When Ba3B6O11(OH)2 [Pc, no. 7] is calculated with r2SCAN, the hole eff. mass (a direction) is 0.87 m0 and the hole mass parallel to the c-axis is 22 m0.

We ran r2SCAN+rVV10 on Y4Sb2PS [P2/m, no. 10] and found that its theoretical band-gap energy is 0.00 eV.

We ran r2SCAN+D3(BJ) on C4H5NO4S [P-1, no. 2] and found that its CBM effective mass is 2.75 m0.

We ran PBEsol on a neutral Cu antisite on the Mo site (next to 12 Al) in Mo2CuAl9 [P312, no. 149] (36 atoms per supercell, pure elements as reference) and found that its formation energy is 1.42 eV.

When LiSr3RuO6 [R-3c, no. 167] is calculated with r2SCAN and HSE06, the wavenumber of the most intense infrared band is 560 cm-1, the highest infrared intensity among the vibrational modes is 1943 km/mol, the total infrared absorption intensity is 9430 km/mol and the maximum polar-mode LO frequency ω_LO is 687 cm-1.

When Sr2Mg12Ag7 [P-6, no. 174] is calculated with r2SCAN, the formation energy per atom is -0.16 eV per atom.

We ran PET-OMat-S (machine-learned potential) on HfPd7 [Fm-3m] (at 4.5 GPa) and found that its average volume per atom is 15.3 A^3/atom.

We ran r2SCAN on HfZnIn [P-6m2] and found that its ω_p is 3.89 eV, its RMS Fermi velocity is 5.96 ×10⁵ m/s, its ρ·λ is 20.7 ×10⁻¹⁶ Ω m², its minimum plasma energy ħω_p is 2.75 eV, its largest principal plasma frequency is 5.51 eV and its product of resistivity and electron mean free path along the most favourable axis is 10.9 ×10⁻¹⁶ Ω m².

When NaAsSe2 [Pbca, no. 61] (at the r2SCAN+rVV10 geometry) is calculated with B3LYP, the theoretical band-gap energy is 2.09 eV. Measurements on NaAsSe2 (Pc) find an optical gap of 1.87 eV (roughly, from a Tauc plot that assumes a direct gap, at room temperature, by diffuse reflectance, on a powder).

We ran r2SCAN on ZnBeSe2 (010) [Pmc2_1, no. 26] (outermost layer Se, subsurface Be) and found that its theoretical surface bandgap E_g is 2.87 eV.

We ran MS-PBEl on In3Al2As5 [I-4m2] and found that its average volume per atom is 26.6 A^3/atom.

We ran r2SCAN on Sr3PtGa10O20 [C2/m, no. 12] and found that its hole mass parallel to the c-axis is 1.1 m0.

When YPt6B2 [P6/mmm] is calculated with r2SCAN, the Pt–B nearest-neighbor distance is 2.13 Å and the Y–Pt nearest-neighbor distance is 3.09 Å.

When FeNi8Au2 [C2/m, no. 12] (lattice parameters set to FeNi8Cu2 values) is calculated with PBEsol, the net spin moment is 0.63 μB per atom.

We ran r2SCAN+rVV10 with HSE06 band edges on H at an interstitial site in KNaTe [Pnma, no. 62] (at the allowed chemical potentials that minimize its formation energy) and found that its formation energy at the VBM for charge state +1 is 0.65 eV, its formation energy at the VBM for charge state 0 is 2.38 eV and its formation energy at the VBM for charge state -1 is 3.88 eV.

We ran HSE06 on Sr2CdO2I2 [C2/m] (on the lattice of Sr2ZnO2I2) and found that its theoretical band-gap energy is 4.34 eV.

We ran PBEsol on MnFe2Pt2Ni5 [P4mm, no. 99] and found that its lattice parameter a is 2.616 Å, its unit-cell parameter c is 17.34 Å, its ρ_calc is 11.90 g/cm³, its mean nearest-neighbor separation is 2.501 Å, its minimum first-shell coordination distance d_min of Fe is 2.460 Å and its longest Fe–neighbour distance in the first coordination sphere is 2.616 Å.

We ran r2SCAN on the complex formed by Mg incorporated on the Al sublattice and an Al vacancy in wurtzite AlN (remark: Mg_Al–v_Al(-4) may not be converged; Mg_Al–v_Al can rearrange into a lower defect; v_Al can rearrange into a lower defect) and found that its binding energy of the complex for (Mg_Al-V_Al)^{4-} from Mg_Al^{-} + V_Al^{3-} (energy released on pairing) is -1.35 eV.

We ran r2SCAN on Sc4IrCu2Ga [R-3m, no. 166] and found that its DOS at E_F with SOC is 0.52 per eV per atom.

We ran rSCAN on B1 GaP (001) (thickness t = 7.6 Å) and found that its theoretical band-gap energy is 0.00 eV. As measured, bulk GaP (phase not stated) has a band gap of 2.34 eV (0 K value listed with Varshni parameters).

When WS2 [P-6m2, no. 187] is calculated with r2SCAN shifted to the HSE06 gap + spin-orbit coupling, the theoretical E_onset − E_g is 0.23 eV, the optical absorption edge at 10 μm⁻¹ (direct transitions only) is 2.53 eV, the coefficient of direct absorption for 589 nm light is 3.3 per μm and the ideal solar conversion efficiency of a 0.5 micron thick PV cell without phonon-assisted absorption is 18.8 %.

When a neutral Mg antisite on the Ru site in Mg3Y4Ru2 [P2/m, no. 10] (36 atoms per supercell, pure elements as reference) is calculated with r2SCAN, the formation energy is 1.06 eV.

When Rb3KI4 [Cmmm, no. 65] is calculated with HSE06, the theoretical lowest direct bandgap is 4.843 eV.

We ran HSE06 on the complex formed by Cl incorporated on the Se sublattice and a Se vacancy in zinc-blende ZnSe (remark: the host may rearrange around Cl_Se–v_Se(-1); shallow levels aren't counted) and found that its lowest stable charge state is -1 e.